According to HSE12s, ordered NbAs0.125P0.875 (No. 35) (+0.8% (010) biaxial strain) has a density of states within about 0.4 eV of the Fermi level of 0.146 states/eV per atom, an energy relative to the unstrained cell of 2.130 meV/atom and a mean in-plane stress, positive in tension of 2.656 GPa.
According to HSEsol, Ti2NiAl8 (No. 123) (same cell size and shape as Zr2NiAl8) has a density of states within about 0.4 eV of the Fermi level of 0.374 states/eV per atom.
According to r2SCAN meta-GGA, a neutral Bi-on-In antisite defect (next to 4 Ag, 3 Bi and 8 In) in Ag2In3Bi (No. 42) (36-atom supercell) has a density of states within about 0.4 eV of the Fermi level of 0.399 states/eV per atom.
According to r2SCAN meta-GGA, a neutral Ga vacancy defect (site 1 of 3) in Ba2MgZn3Ga4 (No. 115) (30-atom supercell) has a density of states within about 0.4 eV of the Fermi level of 0.483 states/eV per atom.
At the mBEEF level, RuSn2 (No. 140) shows a density of states within about 0.4 eV of the Fermi level of 0.614 states/eV per atom.
At the r2SCAN+rVV10 level, YGaSi2 (P4/mmm) shows a density of states within about 0.4 eV of the Fermi level of 0.365 states/eV per atom.
According to r2SCAN-L, Bi substituting for W in NbWTe4 (P-3m1) (1 in 6) has a density of states within about 0.4 eV of the Fermi level of 0.586 states/eV per atom.
According to GGA-PBEsol, WTeO6 (No. 123) has a density of states within about 0.4 eV of the Fermi level of 0.228 states/eV per atom.
According to r2SCAN meta-GGA, Ca incorporated on the Mg sublattice in ordered Mg0.5Zn1.5Ga (No. 71) (1/6 substitution) has a density of states within about 0.4 eV of the Fermi level of 0.249 states/eV per atom.
At the GGA-PBEsol level, HfTa2V3C6 (No. 123) shows a density of states within about 0.4 eV of the Fermi level of 0.486 states/eV per atom, a shear modulus (Hill average) of 215.6 GPa, a Young's modulus (Hill average) of 524.0 GPa, an elastic constant C11 of 586.2 GPa, an elastic constant C12 of 216.1 GPa and an elastic constant C13 of 117.0 GPa.
At the HSE12s level, a neutral Pd vacancy defect in MgLa2Pd2 (No. 127) (30-atom supercell) shows a density of states within about 0.4 eV of the Fermi level of 0.621 states/eV per atom.
According to GGA-PBEsol, the neutral N interstitial in Pt6AgSn (No. 123) (32-atom supercell) has a density of states within about 0.4 eV of the Fermi level of 0.710 states/eV per atom.
According to r2SCAN meta-GGA, Ag incorporated on the Pt sublattice in RuPt2Al4 (No. 166) (1/8 substitution) (remark: doubtful) has a density of states within about 0.4 eV of the Fermi level of 0.211 states/eV per atom.
At the r2SCAN meta-GGA level, a neutral Ta vacancy defect (site 1 of 3) in Ta3W3Mo (No. 8) (28-atom supercell) shows a density of states within about 0.4 eV of the Fermi level of 0.646 states/eV per atom.
At the r2SCAN meta-GGA level, LaCe2Fe3Ge9 (No. 42) (+1.5% (001) biaxial strain) shows a density of states within about 0.4 eV of the Fermi level of 1.217 states/eV per atom, an energy relative to the unstrained cell of 5.079 meV/atom and a mean in-plane stress, positive in tension of 2.824 GPa.
At the optB88-vdW level, NbCuAl (I4mm) shows a density of states within about 0.4 eV of the Fermi level of 0.407 states/eV per atom.
At the HSE03 level, Na incorporated on the Li sublattice in Li2MgIn (No. 225) (1/16 substitution) shows a density of states within about 0.4 eV of the Fermi level of 0.281 states/eV per atom.
According to r2SCAN meta-GGA, a neutral La vacancy defect (site 2 of 3) in SrMg6La5 (No. 12) (24-atom supercell) has a density of states within about 0.4 eV of the Fermi level of 1.089 states/eV per atom.
According to r2SCAN meta-GGA, In2CuCl2Br2 (No. 139) has a density of states within about 0.4 eV of the Fermi level of 0.475 states/eV per atom.
At the PBEsol+D3(BJ) level, CaZn4Si3 (No. 123) shows a density of states within about 0.4 eV of the Fermi level of 0.203 states/eV per atom.
At the rev-vdW-DF2 level, Mn3PtP (No. 115) shows a density of states within about 0.4 eV of the Fermi level of 0.838 states/eV per atom and a largest spin moment on one atom of 2.908 μB.
At the r2SCAN meta-GGA level, SnCu2SeS2 (C2/m) (remark: doubtful: it relaxed to a cell whose proportions differ from the given one's by over 8%) shows a density of states within about 0.4 eV of the Fermi level of 0.452 states/eV per atom.
At the GGA-PBEsol level, orthorhombic yttrium nickelate shows a density of states within about 0.4 eV of the Fermi level of 0.302 states/eV per atom, a spin polarisation near the Fermi level of -2.41 % and a largest spin moment on one atom of 0.608 μB. As measured, YNiO3 (monoclinic distorted perovskite, insulating state, P21/c) has an ordered moment of 1.4 μB (powder, for Ni).
At the HSE06 hybrid DFT level, Sn incorporated on the Ge sublattice (4-fold site) in La2Rh4ZnGe3 (No. 21) (1/9 substitution) shows a density of states within about 0.4 eV of the Fermi level of 0.463 states/eV per atom.